The ionization potential of the Xe atom is 12.13 eV. The ionization potential of Gd is 6.15 eV. In the gas phase, Au has an ionization potential of 9.23 eV as a free atom. Cu's ionization potential is 7.73 eV. For F, the ionization potential is 17.42 eV. Cf's ionization potential is 6.28 eV.